First-principles data

Compound & Space group & Case & Functional & Calculated band gap [eV] & expt. \\
\hline
(001) orthorhombic Ge1 Nb1 Pt1 surface & #62 & film 3.7 angstroms in thickness & HSE06 & 0.0 & bulk Ge1 Nb1 Pt1 (Pnma): band gap 0 eV (metallic, no gap) \\
BaCr4S7 & P21/c & - & HSE06 & 1.6 & - \\
AuAl & P213 & - & HISS & 0.0 & AuAl (monoclinic B31, P21/m): band gap 0 eV (metallic, no gap) \\
rhombohedral O6 Pt1 Sr4 & #167 & - & HSE06 & 4.0 & - \\
δ-AuSn & #194 & - & HSE06 & 0.0 & band gap 0 eV (B8_1, a metal, no gap) \\
orthorhombic Hf2 Si6 Ta1 & #21 & - & HSE06 & 0.0 & - \\
rhombohedral Am1 Cl18 K1 Nb6 & #146 & - & r²SCAN+rVV10 & 0.0 & - \\
Ag5Pt5Sn2 & Pmmm & - & PBEsol & 0.0 & - \\
monoclinic H1 S1 Se1 Y1 & #6 & - & vdW-DF3-opt1 & 1.7 & - \\
monoclinic Au1 O6 Rh1 Sr2 & #12 & - & HSE06 & 1.7 & - \\
orthorhombic ordered Rb$_{0.75}$K$_{0.25}$CO & #38 & - & HSE06 & 3.4 & - \\
cubic Mg1 O6 Pt1 Ra2 & #225 & - & r2SCAN & 0.0 & - \\
(001) tetragonal Cr2 Rh3 surface & #139 & film 9.1 angstroms in thickness & HSE06 & 0.0 & - \\
hexagonal aluminum monosulfide & #194 & - & HSE06 & 2.1 & - \\
triclinic O24 Si5 Th1 Zn12 & #1 & - & r²SCANh & 3.5 & - \\
tetragonal Cu1 Ga8 In2 & #123 & - & r2SCAN & 0.0 & - \\